Calculated properties

r2SCAN+rVV10 gives Zr-Ti-O glass (cation ratio Zr:Ti = 73:27) (remark: a learned potential made the glass) a mass per unit volume of 5.097 g/cm3, an elastic modulus of 146 GPa, a mean cation coordination number of 6.33, an average bond length of 2.089 angstrom and a formation energy E_f of -3.56 eV/atom. r²SCAN gives Sr5Pt2In (I4/mcm) an absorptive part of the interband relative permittivity at 0.5 eV of 48, an absorptive part of the interband relative permittivity at 0.75 eV of 31, an absorptive part of the interband relative permittivity at 1 eV of 21, an absorptive part of the interband relative permittivity at 1.25 eV of 21, an absorptive part of the interband relative permittivity at 1.5 eV of 20 and an absorptive part of the interband relative permittivity at 2 eV of 14. r²SCAN gives IrSb₂ (P2₁/c) an electron effective mass m_n* (density of states) of 2.2 mₑ, an effective density of states in the conduction band at 300 K of 8.2e+19 per cm³, an energy offset of the second conduction band from the first of 0.00 eV, a hole mass of 0.31 mₑ, a valence band DOS mass of 0.96 mₑ and an effective density of states in the valence band at 300 K of 2.4e+19 per cm³. HSE06 gives Hg₂Mg₃S₃Te₂ (I4̄m2) a calculated E_gap of 1.3 eV. r2SCAN+U predicts that NiBa₂Te₄O₁₀Cl₂ (P1̄) (at a temperature of 300 K) has a median v_g (heat carriers, highest-κ direction) of 1.6 km/s and a median relaxation time of heat-carrying phonons along the highest-κ direction of 7.0 ps. r²SCAN gives aluminum magnesium oxide glass (Al₀.₈₆Mg₀.₁₄O₁.₄₃) (remark: a learned potential made the glass) an ε_s of 8.506. PBEsol gives a (110)-oriented surface of BiNbO₄ (bismuth orthoniobate) (Cmc2₁) (3.8-Å-thick slab) a calculated lowest direct band-gap energy E_dir of 3.084 eV. Experiment gives bulk BiNbO4 (P-1) a band gap of 3.36 eV (powder, diffuse reflectance). HSE06 predicts that migration of the carbon interstitial in ZnTe (zinc telluride) (F4̄3m) (zinc-blende, q = 0) has a migration barrier for 3D diffusion of 0.98 eV. r²SCAN predicts that Pt₆RhSb (P4/mmm) has a Drude plasma energy ħΩ_p of 2.64 eV, a √⟨v_F²⟩ of 2.02 ×10⁵ m/s, a product of resistivity and mean free path of 15.8 ×10⁻¹⁶ Ω m², a lowest plasma frequency ω_p of 2.12 eV, a ħω_p (max) of 2.86 eV and an electrical resistivity times electron mean free path (ρ·λ) for transport along the best axis of 13.6 ×10⁻¹⁶ Ω m². r2SCAN+U gives LiCoPO₄ (lithium cobalt(II) phosphate) (C2/c) a one-dimensional rms displacement of Li atoms at 0 K of 0.089 angstrom, a one-dimensional rms displacement of Co atoms at 0 K of 0.041 angstrom, a one-dimensional rms displacement of P atoms at 0 K of 0.039 angstrom and a one-dimensional rms displacement of O atoms at 0 K of 0.055 angstrom. PBEsol predicts that PdYP (P6̄m2) has a mean atomic volume of 18 Å3/atom. r2SCAN+rVV10 with HSE06 band edges gives the cubic InP(110)/tetragonal AlGaAs₂(100) [zincblende (110)] heterojunction, lattice match 3 (remark: this method missed its lab check) a valence-band offset (InP minus AlGaAs₂) of -0.13 eV and a conduction-band offset (InP minus AlGaAs₂) of -0.50 eV.